Computed values

CrGeON [P4/mmm]
functional: DFT (r2SCAN)
R(450 nm): 33 %
R(550 nm): 45 %
R(633 nm): 68 %
R(650 nm): 69 %

V4O3F9 [P1, no. 1]
functional: r2SCAN+U shifted to the HSE06 gap
n(0): 1.90
optical permittivity ε_opt: 3.63
n(589 nm): 2.04
optical anisotropy Δn in the long-wavelength limit: 0.499
optical anisotropy Δn (589 nm): 0.676
V-number: 6.5

CuTaGe2 [P4/nmm, no. 129]
functional: DFT (r2SCAN)
elastic constant C11: 259 GPa
elastic constant C12: 129 GPa
elastic constant C13: 113 GPa
elastic constant C33: 223 GPa
elastic constant C44: 89.1 GPa
elastic constant C66: 114 GPa

CsMgI3 [P63/mmc]
functional: r2SCAN+rVV10
convex hull distance ΔE_hull: 0.0 meV per atom
cohesive energy (E_coh): 2.87 eV atom⁻¹
theoretical density: 4.46 g/cm^3
formation energy with SOC: -1.462 eV atom⁻¹

GaGe4V20S40 [I-4, no. 82]
functional: DFT (r2SCAN)
ratio of bulk modulus to shear modulus: 1.43
longitudinal wave speed cL: 5.82 km s⁻¹
sound velocity vT (shear mode): 3.50 km s⁻¹
average sound velocity: 3.87 km s⁻¹
TD: 440 K
theoretical minimum κL: 1.0 W/(m K)

C9H16N3O2P [P21]
functional: r2SCAN+rVV10
me*: 5.60 m_e

TiTaN [Pnma]
functional: DFT (r2SCAN)
L* value: 78
a*: -1
CIE b*: 3
chroma (C*ab): 3

CoZr [Pnma, no. 62]
functional: DFT (r2SCAN)
remark: metallic, and in good metals electrons carry most of the heat
ratio of bulk modulus to shear modulus: 2.65
longitudinal wave speed cL: 4.89 km s⁻¹
sound velocity vT (shear mode): 2.45 km s⁻¹
average sound velocity: 2.75 km s⁻¹
TD: 323 K
theoretical minimum κL: 0.85 W/(m K)
measured: CoZr (Pm-3m): Debye temperature 347 K (polycrystal, from elastic constants, from ultrasonic elastic moduli at 3 K)

RhTe6Cl3 [R-3c, no. 167]
functional: r2SCAN+rVV10
κ_lat along the a axis at 300 K from the phonon Boltzmann equation in r2SCAN: 0.69 W/(m K)
lattice thermal conductivity along the b axis at 300 K (BTE, r2SCAN): 0.69 W/(m K)
lattice contribution to the c-axis thermal conductivity at 300 K from Boltzmann transport theory at the r2SCAN level: 2.94 W/(m K)
Λ50 at 300 K (phonon BTE, r2SCAN): 19.2 nm
isotope-pure κph at T = 300 K, averaged over directions (BTE, r2SCAN): 1.45 W/(m K)
four-phonon scattering rate of heat-carrying phonons normalized to their total rate at 300 K (Boltzmann equation, r2SCAN functional): 14.0 %

Au2CuMn [Pmmn, no. 59]
functional: r2SCAN + SOC
magnetic anisotropy constant K: 1.04 MJ/m³
MCA energy: 0.40 meV per magnetic atom
μ₀H_a: 3.2 T
hardness parameter κ: 1.38
theoretical maximum energy product: 136 kJ/m³
spin part of the magnetisation: 0.83 T

M'-TaYO4, Ru_Ta
functional: the study of a defect (r2SCAN, against HSE06's band edges)
defect formation energy (DFE) with EF at the center of the band gap, under defect-favoring growth conditions: 0.63 eV

VMnF5 [C2/c, no. 15]
functional: hybrid DFT (HSE06)
size of the largest magnetic moment inside any manganese atomic sphere: 4.21 Bohr magnetons
size of the largest magnetic moment inside any vanadium atomic sphere: 1.54 Bohr magnetons

Ba3BO3As [P63/mmc, no. 194]
functional: DFT (r2SCAN)
Ba phonon band center: 91 cm^-1
B phonon band center: 867 cm^-1
As phonon band center: 105 cm^-1
O phonon band center: 427 cm^-1

Cu2Ni5Ta [I4/mmm, no. 139]
functional: DFT (r2SCAN)
ε1 at 633 nm: -7.7
optical dielectric constant (imaginary part, 633 nm): 35

WNi4 [I4/m]
functional: DFT (r2SCAN)
cell volume per atom: 11.4 A^3/atom
measured: volume 11.67 Å³/atom (diffraction)

beta-GaS, holes
functional: r2SCAN + SOC
peak thermoelectric power factor per relaxation time at 300 K: 7.8 ×10¹⁰ W/(m K² s)